First-principles data

PET-OMAD-S (machine-learned potential) predicts that AlGa₂P₃ (P3m1) has an absolute entropy at 298.15 K of 152.04 J/(mol K). PET-OMAD-S (machine-learned potential) predicts that AlB2-type ScB₂ (P6/mmm) (under 20 GPa pressure) has an absolute entropy at 298.15 K of 28.848 J/(mol K). PET-OMAD-S (machine-learned potential) gives AlInScN₃ (P3m1) an absolute entropy at 298.15 K of 104.16 J/(mol K). DFT-PBEsol predicts that hcp Ag has an absolute entropy at 298.15 K of 41.78 J/(mol K). Measurements on Ag (Fm-3m) find a standard entropy of 10.2 cal/(mol K) (298 K, heat capacity integration). DFT-PBEsol predicts that CaMgO₂ (R3̄m) has an absolute entropy at 298.15 K of 69.52 J/(mol K). PET-OMAD-S (machine-learned potential) predicts that Al₃PAs₂ (P3m1) has an absolute entropy at 298.15 K of 157.32 J/(mol K). DFT (LDA) predicts that NaYS2 (R-3m) has an absolute entropy at 298.15 K of 118.04 J/(mol K). DFT-PBEsol predicts that InAl2N3 (P3m1) has an absolute entropy at 298.15 K of 88.44 J/(mol K). DFT-PBEsol gives stishovite (SiO₂) (P4₂/mnm) (under 8 GPa pressure) an absolute entropy at 298.15 K of 24.177 J/(mol K). Experimentally, SiO2 (stishovite, P42/mnm) at ambient pressure has a standard entropy of 6.13 cal/(mol K) (298 K). PET-OMAD-S (machine-learned potential) gives CdPb₂S₂Se (P3̄m1) an absolute entropy at 298.15 K of 271.44 J/(mol K). PET-OMAD-S (machine-learned potential) predicts that IrLi (P6̄m2) has an absolute entropy at 298.15 K of 55.76 J/(mol K). PET-OMAD-S (machine-learned potential) predicts that Hf3TiN4 (P4/mmm) has an absolute entropy at 298.15 K of 167.36 J/(mol K). PET-OMAD-S (machine-learned potential) predicts that shandite (Pb₂Ni₃S₂) has an absolute entropy at 298.15 K of 271.46 J/(mol K). DFT-PBEsol predicts that AlB2-type ZrB₂ (P6/mmm) (under 2.5 GPa pressure) has an absolute entropy at 298.15 K of 34.68 J/(mol K). In experiments on ZrB2 (C32, P6/mmm) at ambient pressure, the standard entropy is 35.84 J/(mol K). PET-OMAD-S (machine-learned potential) gives nickeline (NiAs) (P6₃/mmc) an absolute entropy at 298.15 K of 68.40 J/(mol K). Measurements on it find a standard entropy of 45.38 J/(mol K) (single crystal, 298.15 K). DFT-PBEsol gives HT-CoLiO₂ (under 5 GPa pressure) an absolute entropy at 298.15 K of 49.80 J/(mol K). As measured, CoLiO2 (R-3m) at ambient pressure has a standard entropy of 52.44 J/(mol K) (298.15 K, adiabatic calorimetry).